DFT results

When 1T-VSe2 (P-3m1) is calculated with r2SCAN+rVV10, the plasma energy ħω_p is 1.63 eV, the root-mean-square Fermi velocity is 2.11 ×10⁵ m/s, the resistivity–mean free path product (ρλ) is 61.1 ×10⁻¹⁶ Ω m², the min. plasma freq. is 0.47 eV, the highest plasma frequency ω_p in any direction is 1.97 eV and the resistivity × MFP along the best axis is 43.9 ×10⁻¹⁶ Ω m².
We ran r²SCAN on VAsP (C2/m) and found that its Pugh's ductility index (B/G) is 1.24, its longitudinal acoustic velocity is 7.16 km s⁻¹, its shear-wave speed c_s is 4.46 km s⁻¹, its average sound speed v_avg is 4.92 km s⁻¹, its θ_D is 597 K and its κ_L,min is 1.5 W/(m K).
We ran r²SCAN on InTiS2 (R-3m) and found that its plasma energy ħω_p is 4.43 eV, its root-mean-square Fermi velocity is 5.44 ×10⁵ m/s, its resistivity–mean free path product (ρλ) is 15.6 ×10⁻¹⁶ Ω m², its min. plasma freq. is 2.24 eV, its highest plasma frequency ω_p in any direction is 5.19 eV and its resistivity × MFP along the best axis is 11.8 ×10⁻¹⁶ Ω m².
When LiFeSi2O6 pyroxene (P2_1/c) (at 600 K) is calculated with r2SCAN+U, the lattice component of thermal conductivity (κ_l) is 2.8 W/(m K), the κ_L (isotopically pure) is 2.8 W/(m K), the lattice thermal conductivity including grain-boundary scattering (100 nm grains) is 2.6 W/(m K), the lattice thermal diffusivity is 0.82 mm²/s, the constant-volume volumetric heat capacity ρc_v is 3.48 MJ/(m³ K) and the heat-capacity-weighted anharmonic linewidth (% of frequency) is 5.5.
We ran r²SCAN on La3Cu4In7 (C2/m) and found that its mean atoms-in-molecules (AIM) charge on La is 1.43 e, its mean atoms-in-molecules (AIM) charge on Cu is -0.60 e and its mean atoms-in-molecules (AIM) charge on In is -0.27 e.
When Fe7Ga3 (C2/m) is calculated with r²SCAN, the resistivity × MFP, worst axis is 14.8 ×10⁻¹⁶ Ω m² and the spin polarization of the current is 73 %.
When LaZn2 (P6_3/mmc) is calculated with r²SCAN, the mean Bader atomic volume of lanthanum is 23.6 Å3 and the mean Bader atomic volume of zinc is 19.5 Å3.
We ran r²SCAN on monoclinic LiYO2 and found that its rms displacement of Li along the a axis at 298 K is 0.146 Å, its rms displacement of Li along the b axis at 298 K is 0.101 Å, its u_rms of Li along c at 298 K is 0.168 Å, its rms displacement of Y along the a axis at 298 K is 0.068 Å, its rms displacement of Y along the b axis at 298 K is 0.067 Å and its u_rms of Y along c at 298 K is 0.067 Å.
When NiAs-type BaO (P63/mmc) (-2.4% uniaxial strain along [1-100]) is calculated with PET-OMat-S (machine-learned potential), the energy relative to the unstrained structure is 2.637 meV/atom and the tension-positive uniaxial stress is -1.621 GPa.
We ran r2SCAN+rVV10 on Tl2CeP2S7 (P2_1/c) and found that its mean Bader atomic volume of thallium is 31.3 Å3, its mean Bader atomic volume of cerium is 20.1 Å3, its mean Bader atomic volume of phosphorus is 9.9 Å3 and its mean Bader atomic volume of sulfur is 28.4 Å3.
When BaCa2LaAu4 (R-3m) is calculated with r²SCAN (remark: metallic, and in good metals electrons carry most of the heat), the Pugh's ductility index (B/G) is 2.46, the longitudinal acoustic velocity is 2.70 km s⁻¹, the shear-wave speed c_s is 1.39 km s⁻¹, the average sound speed v_avg is 1.56 km s⁻¹, the θ_D is 154 K and the κ_L,min is 0.34 W/(m K).
When Co2RhSn3 (Cmmm) is calculated with r²SCAN, the electronic density of states at the Fermi level N(E_F) is 0.32 per eV per atom.
When ordered GeSe0.5Te0.5 (I-42d) is calculated with r²SCAN, the softest optical mode frequency at q = 0 (negative if unstable) is -91.83 cm^-1.
We ran r²SCAN on UCo2Ge2 (I4/mmm) and found that its formation energy from the elements is -0.41 eV per atom.
When V_Cd in ordered Mg0.5Cd0.5Te0.5Se0.5 (R3m) is calculated with r2SCAN+rVV10 with HSE06 band edges (remark: further charges may be stable), the no. of unpaired electrons for defect charge -1 is 1 and the no. of unpaired electrons for defect charge -2 is 0.00.
When BaFeF4 (Cmc2_1) is calculated with HSE06+D3, the average volume per atom is 15.1 Å³/atom. Experimentally, it has a volume of 15.33 Å³/atom (diffraction).